According to GGA-PBE, wurtzite SiC (at 6 gigapascals) has a theoretical E_g of 2.3 eV. Experiment gives SiC (P63mc) at ambient pressure a band gap of 3.33 eV (optical).
At the HSE level, In3Cu3Se4Br4 (space group No. 81) shows a theoretical E_g of 1.4 eV.
According to GGA-PBE, Lu3Ba2F13 (space group No. 8) has a formation enthalpy of -3.9 eV atom⁻¹.
According to PET-OMAD-S (machine-learned potential), GaSb has a polycrystalline P-wave velocity of 3.851 km/s, a v_t (polycrystal) of 2.161 km/s and a Debye temperature from elastic constants of 234.4 K. Measurements on GaSb (F-43m) find a longitudinal speed of sound of 4.26 km/s (298 K), a transverse speed of sound of 2.52 km/s and a Debye temperature of 270 K (ZnS type).
According to GGA-PBE, Ga6UTh (space group No. 225) has a formation enthalpy of -0.4 eV atom⁻¹.
At the HSE level, CdAl2SnN4 (space group Pc) shows a theoretical direct band gap of 2.57 eV.
At the PET-OMat-S (machine-learned potential) level, Sn2NiCo (space group No. 123) shows an elastic stiffness constant C44 of 6.18 GPa, a ν_VRH of 0.463, a polycrystalline P-wave velocity of 3.536 km/s, a v_t (polycrystal) of 0.933 km/s and a Debye temperature from elastic constants of 125.9 K.
At the GGA-PBEsol level, LiCoSe2 (space group R-3m) shows an isotropic shear modulus μ (Hill approximation) of 33.41 GPa, a VRH-averaged elastic modulus E of 85.24 GPa, an elastic stiffness constant C11 of 154.7 GPa, an elastic stiffness constant C12 of 49.90 GPa and an elastic stiffness constant C13 of 34.98 GPa.
According to r²SCAN+rVV10, Tl3CaO (space group No. 123) has a formation enthalpy of -1.2 eV atom⁻¹.
At the r²SCAN level, BeNi2DySi (space group No. 107) shows a formation enthalpy of -0.6 eV atom⁻¹.
At the GGA-PBEsol level, δ-AuSn (space group P63/mmc) (+1.6% biaxial strain in the (11-20) plane, other dimensions held) shows an electron-phonon coupling constant λ of 0.510 and an electron MFP at 300 K of 10.00 nm.
According to PET-MAD-S 1.6+D3(BJ) (machine-learned potential), a nanosheet of BiSbTe3 (space group No. 10) (2 layers thick) has an energy of cleavage of 0.3 J/m2.
At the r²SCAN+rVV10 level, YCsS2 (space group No. 166) shows a formation enthalpy of -2.2 eV atom⁻¹.
At the GGA-PBEsol level, Au3AgMg4 (space group No. 229) shows a volume of 17 Å^3/atom.
According to r²SCAN, Zn3PtRh2U3 (space group No. 189) (remark: the magnetic order is undecided) has a magnetic moment of 0.0 μ_B/atom.
At the r²SCAN level, 1T-TaS2 (space group P-3m1) shows a flat-surface solar absorptance of 56 % and a luminous transmittance in daylight (200 nm film) of 0.0 %.
According to r²SCAN+rVV10, KLiTe (space group F-43m) has a density of 3.33 g/cc and a cohesive energy (E_coh) of 2.76 eV atom⁻¹.
According to AM05+U, zinc-blende CdSe has a directionally averaged hole effective mass (harmonic mean) of 0.150 m₀. In experiments on CdSe (P63mc), the hole mass is 0.6 m_e (density-of-states).
At the r²SCAN+U level, Mo4Cr7Li5O19 (space group No. 1) shows a magnetic moment of 0.0 μ_B/atom.
At the GGA-PBEsol level, cristobalite-type BAsO4 (at 3 gigapascals) shows a bulk modulus B of 62 GPa. When BAsO4 (I-4) is measured, the bulk modulus is 49 GPa (powder, high-pressure X-ray diffraction).
According to GGA-PBEsol, ZrSiC2 (space group No. 156) ((0001) in-plane biaxial strain of -1.5%) has an elastic stiffness constant C33 of 261.3 GPa, an elastic stiffness constant C44 of 19.63 GPa, an energy relative to the unstrained structure of 4.187 meV atom⁻¹, an average in-plane stress (σ_xx + σ_yy)/2 (tensile > 0) of -3.398 GPa, a ν_VRH of 0.377 and a polycrystalline P-wave velocity of 7.175 km/s.
At the LDA level, A-type La2O3 (-1.2% uniaxial deformation along [0001]) shows a theoretical minimum direct band gap of 3.816 eV. As measured, La2O3 (C-form, Ia-3) has an optical gap of 5.6 eV (film, onset of strong absorption, UV absorption edge).
According to rev-vdW-DF2, Ge7Sb2Se10 (space group No. 8) has a magnetic moment of 0.0 μ_B/atom.
At the r²SCAN level, Au2HgO4 (space group No. 88) shows a modulus of rigidity (G) of 37 GPa and a tensile modulus of 99 GPa.